Computed values

## AuCuO₂ (R-3m)
DFT (r2SCAN) results
N(E_F) with SOC: 0.20 per eV per atom

## D019 Mn3Ga (P63/mmc)
DFT (r2SCAN) results
bulk modulus B_0: 86 GPa

## SnTl₂S₂ (P2₁/c)
r2SCAN+rVV10 results
energy above the convex hull: 28 meV atom⁻¹
cohesive energy E_c: 3.30 eV per atom
D_calc: 7.09 g cm⁻³
ΔE_f with SOC: -0.386 eV per atom

## B11 AuTi (P4/nmm)
DFT (LDA) results
electronic density of states near the Fermi level (within about 0.4 eV): 0.584 states/eV per atom

## V₆SiSb (Pm-3)
DFT (r2SCAN) results
unscreened Drude plasma frequency ħω_p: 2.93 eV
position of the lowest plasmon resonance: 20.20 eV
−ε_1/ε_2 at 633 nm: 0.09
opaque-surface solar absorptance α_sol: 38 %
T_vis of a 10 nm film: 16 %
⟨ε_2^inter⟩ (800–2500 nm): 49

## CrY₂K₃Se₆ (C2/m)
r2SCAN+rVV10 results
occupied Se 4p band centre relative to the VBM: -1.82 eV

## Bi₃Y₄P (Cmmm)
r2SCAN+rVV10 results
calculated E_g^SOC: 0.00 eV

## Cs3Te2Se2 (P-1)
r2SCAN+rVV10 results
plasma frequency for light polarized along a: 3.65 eV
plasma energy along the b direction: 1.03 eV
c-axis plasma frequency: 0.55 eV
largest principal value of the plasma frequency tensor: 3.65 eV

## cesium auride oxide (Pnma)
DFT (r2SCAN) results
magnetic moment: 0.00 Bohr magnetons per atom

## VHfO₄ (C2/m), (010)-oriented surface
r2SCAN+U results
cation-site H₂O adsorption energy: -1.10 eV
cation-site NH₃ adsorption energy: -1.21 eV
adsorption energy difference (H₂O minus NH₃) at a metal or metalloid cation site: 0.11 eV

## ordered Mg₀.₅Cd₀.₅Mn₂Te₃ (P3m1)
PBEsol+DMFT results
remark: not the ground state
largest screened d-shell local moment in the paramagnetic phase: 4.825 μ_B
maximum instantaneous local moment of a d shell: 4.843 μ_B

## zinc oxide, In–Ga defect pair (InZn–GaZn)
DFT (r2SCAN) results
lowest energy found at a separation of 4.56 Å relative to the nearest-neighbor pair (charge state +2): -0.15 eV

## CuFeN (P4/nmm)
LDA+U results
magnetic moment: 1.24 Bohr magnetons per atom

## Sn₅GaMn₆Zr (P-6m2)
DFT (r2SCAN) results
volume: 18.5 Å3/atom

## Ir₂LaO₆ (P-31m)
DFT (r2SCAN) results
electron effective mass: 5.30 m_e

## TlSb₄F₁₃ (I-4)
DFT (r2SCAN) results
avg. on-site spring constant k of Tl: 29 N/m
avg. on-site spring constant k of Sb: 323 N/m
avg. on-site spring constant k of F: 108 N/m

## ordered CsLaS₀.₅Se₁.₅ (P3m1)
DFT (r2SCAN) results
ε_s: 11.9

## SiAsS (P-1)
HSE06 + SOC results
intrinsic Seebeck coefficient at 900 K with DOS scattering: -294 uV/K

## Zn₉Ag₂Zr (R-3m)
DFT (r2SCAN) results
real part of the dielectric function at 633 nm: 2.1
imaginary permittivity ε″ at 633 nm: 27

## BaZnF4 (Cmc21), F vacancy, site 4a at 0 0.47 0.36, in the growth that favours it most
r2SCAN with HSE06 band edges results
energy of formation for net charge +1 with the electron chemical potential at the VBM: -3.76 eV
energy of formation for net charge 0 with the electron chemical potential at the VBM: 1.88 eV
energy of formation for net charge -1 with the electron chemical potential at the VBM: 6.62 eV

## CuNbO3 (R3c)
HSEsol results
volume: 10.8 Å3/atom
measured: CuNbO3 (C2/m): volume = 13.54 Å³/atom (diffraction)

## Cu2ZrTe3 (C2/m), Te vacancy, site 4i at 0.42 0 0.64
r2SCAN+rVV10 with HSE06 band edges results
remark: further charges may be stable
number of unpaired electrons (q = +2): 0.00
number of unpaired electrons (q = +1): 1

## GaZn₂Sr₈ (C2/m)
DFT (r2SCAN) results
volume: 39.8 Å3/atom

## Sn₂Ag₁₅Ba₂ (R-3m)
DFT (r2SCAN) results
zz component of the Ba electric-field-gradient tensor in its principal axis system: 5.49 ×10²¹ V/m²
EFG asymmetry (Ba): 0.00
magnitude of the Ba quadrupole coupling constant: 31.3 MHz
highest nuclear quadrupole resonance frequency of barium: 15.7 MHz
zz component of the Sn electric-field-gradient tensor in its principal axis system: -13.5 ×10²¹ V/m²
EFG asymmetry (Sn): 0.00